{"formula": "NaAg2NiF6", "sg": "P2_1/c", "xc": "r2SCAN+U", "total magnetic moment per atom [Bohr magnetons per atom]": 0.30}
{"formula": "Y2Mn2O5", "sg": "Cmcm", "xc": "r2SCAN+U", "D_calc [g/cm^3]": 5.37, "signed distance to the hull of all other phases (positive above) [meV per atom]": 90}
{"formula": "Pt2FeAl", "sg": "I4/mmm", "xc": "r2SCAN", "total magnetic moment per atom [Bohr magnetons per atom]": 0.85}
{"formula": "Ba3Zr2S7", "sg": "Cmmm", "xc": "r2SCAN+rVV10", "volume [Å^3/atom]": 26.1, "experimental value": "Ba3Zr2S7 (I4/mmm): volume = 26.55 Å³/atom (295 K, diffraction)"}
{"formula": "Cd2Mg2S3Se", "sg": "Pmm2", "case": "at p = 2 GPa", "xc": "PBEsol", "softest optical mode frequency at q = 0 (negative if unstable) [cm-1]": 40.91, "average electronic part of the relative permittivity": 5.292, "directionally averaged long-wavelength refractive index": 2.300}
{"formula": "BaSb2O6 (11-20)/PbO (100) heterostructure", "xc": "r2SCAN+rVV10 with HSE06 band edges", "valence-band offset (BaSb2O6 minus PbO) [eV]": -2.96, "conduction-band offset (BaSb2O6 minus PbO) [eV]": -0.99}
{"formula": "Mg2HfTiRh4", "sg": "P4/mmm", "xc": "r2SCAN", "mean Mg Bader volume [Å³]": 5.0, "mean Hf Bader volume [Å³]": 12.8, "mean Ti Bader volume [Å³]": 9.6, "mean Rh Bader volume [Å³]": 22.2}
{"formula": "Ca2LaPt2PdGe3", "sg": "Amm2", "xc": "PBEsol+DMFT", "largest lasting magnetic moment of any d shell in the paramagnetic regime [μB]": 0.026, "maximum short-time (τ = 0) d-shell moment [μB]": 0.766, "quasiparticle mass enhancement": 1.003}
{"formula": "PmHg2Te", "sg": "Cmcm", "xc": "linear response in r2SCAN", "electron-phonon interaction constant λ": 0.77}
{"formula": "Ti2Co2Ir2ZnGa", "sg": "P-4m2", "xc": "r2SCAN", "volume [Å^3/atom]": 13.4}
{"formula": "Co3MnSe4", "sg": "Pmn2_1", "xc": "r2SCAN+rVV10", "D_calc [g/cm^3]": 5.21, "signed distance to the hull of all other phases (positive above) [meV per atom]": 53, "cohesive energy per atom [eV atom⁻¹]": 4.06}
{"formula": "ordered In0.25Ga0.75As", "sg": "P-43m", "case": "Si substitutional on Ga", "xc": "HSE06", "remark": "further charges may be stable", "trap level Et − Ev (+1/0) [eV]": 1.00, "trap depth Ec − Et (+1/0) [eV]": 0.00}
{"formula": "NiS3O9", "sg": "Cc", "case": "(010) surface plane, outermost layer a half-occupied layer of Ni, subsurface O", "xc": "r2SCAN+U", "computed energy gap at the surface [eV]": 1.40}
{"formula": "Er4Rh7Sb6", "sg": "Im-3m", "xc": "r2SCAN", "first moment of the normalized erbium partial phonon density of states [cm-1]": 95, "first moment of the normalized rhodium partial phonon density of states [cm-1]": 133, "first moment of the normalized antimony partial phonon density of states [cm-1]": 151}
{"formula": "Ta3Sn", "sg": "P4/mmm", "case": "neutral Sn-on-Ta antisite (site 1 of 2), periodic cell with 32 atoms", "xc": "r2SCAN", "D(E) averaged from about 0.4 eV below to about 0.4 eV above EF [states/eV per atom]": 0.612}
{"formula": "palladosilicide (palladium silicide)", "xc": "r2SCAN", "bulk modulus B [GPa]": 192}
{"formula": "CaMg2S3", "sg": "P-3m1", "xc": "PBEsol", "remark": "without LO-TO splitting", "highest optical phonon frequency at Γ [cm-1]": 366}
{"formula": "SrCaCu2Ga2", "sg": "P-3m1", "xc": "r2SCAN", "main component Vzz of the EFG tensor at Ga [×10²¹ V/m²]": 10.7, "EFG asymmetry parameter η at the Ga site": 0.00, "Ga quadrupolar coupling constant CQ (absolute value) [MHz]": 44.1, "highest Ga NQR frequency [MHz]": 22.1}
{"formula": "BaHfSeS2", "sg": "P4/mmm", "xc": "r2SCAN+rVV10", "DOS effective mass md* of the conduction band [m_0]": 0.72, "300 K effective density of conduction-band states NC [cm^-3]": 1.5e+19, "splitting between the lowest and second-lowest conduction bands [eV]": 0.00, "effective mass of a hole (m*h) [m_0]": 0.82, "mdh* [m_0]": 1.6, "effective density of states at the valence band edge at 300 K [cm^-3]": 5.2e+19}
{"formula": "SnO (001) with a Ti3InN (100) overlayer", "xc": "r2SCAN+rVV10", "remark": "this method failed a lab check: work of separation", "interfacial work of separation [J/m^2]": 0.98}
{"formula": "Ag3Zn3Ga2", "sg": "C2/m", "case": "(010) surface plane, 8.5-Å-thick slab", "xc": "HSE06", "computed band-gap energy [eV]": 0.00}
{"formula": "Zr2Rh3In", "sg": "P-3m1", "xc": "r2SCAN", "Drude plasma energy ħΩ_p [eV]": 3.25, "square root of the mean-square Fermi velocity [×10⁵ m/s]": 2.86, "ρλ [×10⁻¹⁶ Ω m²]": 14.5, "minimum plasma frequency [eV]": 3.18, "largest principal plasma frequency [eV]": 3.39, "product of resistivity and electron mean free path along the most favourable axis [×10⁻¹⁶ Ω m²]": 12.9}
{"formula": "Bi3ScO6", "sg": "R-3", "xc": "Boltzmann equation in r2SCAN+rVV10", "average relative linewidth ⟨Γ/ω⟩ at 300 K from the r2SCAN phonon Boltzmann equation [%]": 12.12}
{"formula": "Mn0.5Fe0.5SiO3", "sg": "P21/c", "case": "random alloy", "xc": "r2SCAN+U", "mean nearest-neighbour Mn–O distance [Å]": 2.16, "mean nearest-neighbour Fe–O distance [Å]": 2.12}